Computed values

HSE06 run on Zn3In2Se6 (R3), indium vacancy, site 3a at 0 0 0.5 (remark: further charges may be stable) finished: transition level above valence band (+2/+1) = 0.38 eV, transition level below conduction band (+2/+1) = 1.50 eV, transition level above valence band (+1/-1) = 0.64 eV, transition level below conduction band (+1/-1) = 1.24 eV, transition level above valence band (-1/-2) = 1.35 eV, transition level below conduction band (-1/-2) = 0.53 eV
r²SCAN run on silver oxide (Pnma) finished: density = 8.901 g/cm³, mean distance to the nearest neighbour = 2.311 Å, lattice constant a = 6.984 Å, lattice constant b = 3.075 Å, lattice constant c = 8.051 Å, mean distance from the Ag site to its first shell of neighbours = 2.453 Å [expt.: Ag2O (Pn-3m): density 7.14 g/cm³ (298 K)]
r2SCAN+U run on TlMgPuCl6 (P-31c) finished: field gradient Vzz (Cl) = -4.93 ×10²¹ V/m², field gradient's asymmetry (Cl) = 0.17, quadrupole coupling size (Cl) = 9.73 MHz, highest NQR line (Cl) = 4.89 MHz
r2SCAN+rVV10 with HSE06 band edges run on Sr3BiN (Pm-3m), C on Bi's site, in the growth that favours it most finished: formation energy with Fermi level at valence band top (charge +1) = 3.70 eV, formation energy with Fermi level at valence band top (charge 0) = 3.78 eV, formation energy with Fermi level at valence band top (charge -1) = 4.23 eV
r²SCAN run on CdZnSe2 (R3m), (11-20) surface, 10.3 Å film finished: surface energy = 0.33 J/m²
r2SCAN + spin-orbit coupling run on In3AlSb4 (I-42m), electron transport (remark: The undoped crystal's own electrons and holes change the coefficient by 10 μV/K or more up to 10¹⁸ per cm³ at 900 K, and the second set's often at heavier doping and lower temperature too. Those values hang on the gap, and on giving electrons and holes the same relaxation time. r2SCAN usually makes a gap too narrow. HSE06 gives these bands a gap of 0.64 eV) finished: Seebeck coefficient at 900 K (doping 1e+18 per cm³) = -259 μV/K, Seebeck coefficient at 900 K (doping 1e+19 per cm³) = -228 μV/K, Seebeck coefficient at 900 K (doping 1e+20 per cm³) = -169 μV/K
r2SCAN+rVV10 run on CsBSe2 (C2/c) finished: calculated band gap = 2.69 eV
r2SCAN+rVV10 with HSE06 band edges run on Ag2In2Te3S (C2), indium antisite on the silver site (remark: further charges may be stable) finished: zero phonon line (hole capture at charge 0) = 0.80 eV, relaxation energy (hole capture at charge 0) = 0.29 eV, mean phonon energy (hole capture at charge 0) = 14 meV, classical barrier to nonradiative capture (hole capture at charge 0) = 0.22 eV, emission peak if radiative (hole capture at charge 0) = 0.51 eV, emission width at 300 K (hole capture at charge 0) = 0.29 eV
r2SCAN+U run on Co3(C2O4)(SeO3)2 (C2/m) finished: electrons per atom (filled shells, Co 3d) = 7.2, band centre from the valence band top (filled shells, Co 3d) = -2.49 eV, electrons per atom (filled shells, C 2p) = 1.9, band centre from the valence band top (filled shells, C 2p) = -7.30 eV, electrons per atom (filled shells, Se 4p) = 2.1, band centre from the valence band top (filled shells, Se 4p) = -5.41 eV
r²SCAN run on hexagonal PtPb, (11-20) surface finished: surface energy = 0.81 J/m²
r²SCAN run on GaAlP2 (I-42d) finished: lowest optical phonon at the zone centre (negative if imaginary) = 120.7 cm⁻¹, mean lattice thermal conductivity at 300 K = 44.82 W/(m K), lattice thermal conductivity across the c axis at 300 K = 44.69 W/(m K), lattice thermal conductivity along the c axis at 300 K = 45.07 W/(m K), mean lattice thermal conductivity at 300 K with a single isotope of each element = 45.72 W/(m K)
PBE run on rock-salt rubidium bromide (Fm-3m) finished: longitudinal speed of sound = 2.53 km/s, transverse speed of sound = 1.41 km/s, Debye temperature = 130 K [expt.: longitudinal speed of sound 2.591 km/s (isotropic speed), transverse speed of sound 1.387 km/s (rock salt, single crystal, 295 K, Hill average of single-crystal constants, ultrasonic pulse), Debye temperature 128.5 K (rock salt, from elastic constants)]
r2SCAN+rVV10 run on Sr6AuN (C2/m) finished: exfoliation energy = 50.9 meV/Å², exfoliation energy = 317 meV/atom, layer states at Fermi level = 0.56 per eV per atom, layer work function = 2.81 eV, layer net moment = 1.08 μB per formula unit
r²SCAN run on AcVO3 (Pm-3m) finished: volume = 12.4 Å³ per atom
r²SCAN run on Rb2SnBrCl5 (I4mm) (remark: doubtful) finished: hole mass (harmonic mean over directions) = 1.352 m_e
r²SCAN run on Hf3CrAl3Ge2 (P-62m) finished: net magnetic moment = 0.00 μB per atom
r2SCAN with HSE06 band edges run on BaB2Se6 (Cmce), chlorine-on-selenium substitution, site 16g at 0.21 0.19 0.59, in the growth that favours it most finished: formation energy with Fermi level at valence band top (charge +1) = 0.85 eV, formation energy with Fermi level at valence band top (charge 0) = 1.76 eV, formation energy with Fermi level at valence band top (charge -1) = 2.80 eV
HSE06 run on AgScS2 (P-3m1), phosphorus-on-sulfur substitution finished: transition level above valence band (+1/0) = 0.16 eV, transition level below conduction band (+1/0) = 1.77 eV, transition level above valence band (0/-1) = 0.40 eV, transition level below conduction band (0/-1) = 1.54 eV
r2SCAN+rVV10 run on hexagonal barium titanium selenide, neutral selenium vacancy, Se-rich (remark: Another defect let the crystal relax to a form that is 11 meV per atom lower, so the crystal is unstable at 0 K, and these numbers are for the undistorted form) finished: formation energy = 0.43 eV
r2SCAN+rVV10 run on C10H16CaCuO10 (P-1) finished: volume = 9.3 Å³ per atom
r2SCAN+rVV10 run on C10H12I8N2Te (C2/c) finished: formation energy = -0.11 eV per atom
HSE06, corrected for spin-orbit coupling run on tungsten tetrachloride (C2/m) finished: calculated least direct gap = 1.45 eV
r2SCAN with HSE06 band edges run on AGGS (I-4), gallium antisite on the silver site, in the growth that favours it most (remark: further charges may be stable) finished: formation energy with Fermi level at valence band top (charge +2) = -1.45 eV, formation energy with Fermi level at valence band top (charge +1) = 0.25 eV, formation energy with Fermi level at valence band top (charge 0) = 2.05 eV
r²SCAN run on ScRhIr2B (P4/mmm) finished: volume = 13.9 Å³ per atom
r²SCAN run on Ca2Sc2Si2O (I4/mmm) finished: mean Bader charge (Ca) = 1.39 e, mean Bader charge (Sc) = 1.60 e, mean Bader charge (Si) = -2.25 e, mean Bader charge (O) = -1.50 e
r²SCAN run on TiOsFeAl (F-43m) finished: volume = 13.4 Å³ per atom
PBEsol run on Mg2Zn4Se5Te (P3m1) finished: lowest optical phonon at the zone centre (negative if imaginary) = 22.87 cm⁻¹
r2SCAN+rVV10 run on Rb3AuCl2 (I4/mmm) finished: mean electron effective mass = 0.49 electron masses
r2SCAN+U run on copper cobaltite (I4_1/amd) finished: Curie Weiss temperature = -56 K
r²SCAN run on La2CoIr4P3 (P-4m2) (remark: metallic, and in good metals electrons carry most of the heat) finished: bulk over shear modulus = 2.14, longitudinal sound speed = 5.09 km/s, transverse sound speed = 2.73 km/s, mean sound speed = 3.05 km/s, Debye temperature = 353 K, minimum lattice thermal conductivity = 0.89 W/(m K)
r²SCAN run on SrGa2TiO6 (C2/c) finished: mean Bader basin volume (Sr) = 17.6 Å³, mean Bader basin volume (Ga) = 8.1 Å³, mean Bader basin volume (Ti) = 8.6 Å³, mean Bader basin volume (O) = 16.2 Å³
r2SCAN+rVV10 run on CsLiGeP2 (C2/m) finished: volume = 25.4 Å³ per atom